Simulation summary

compound, symmetry, case, functional, result
In₃AsSe₂S, "Pmn2₁, No. 31", (110) facet, r2SCAN+rVV10, γ_surf 0.54 J/m^2
LaCu₃Ru₄O₁₂, "Im-3, No. 204", -, DFT (r2SCAN), Curie temp. 279 K; mean-field ordering temperature 413 K; Weiss temperature 130 K; energy width of the spin-wave spectrum 396 meV
LaZn₅Ga₇, "Imm2, No. 44", -, DFT (r2SCAN), Vzz(La) 1.12 ×10²¹ V/m²; EFG asymmetry (La) 0.21; magnitude of CQ(La) 5.56 MHz; highest pure quadrupole resonance frequency of lanthanum 1.19 MHz
Mg6Se5S, C2/m, -, "a hybrid's calculation of manganese's light (HSE06 ΔSCF on r2SCAN+U's structure, scaled to measurement)", Mn²⁺ emission energy 1.899 eV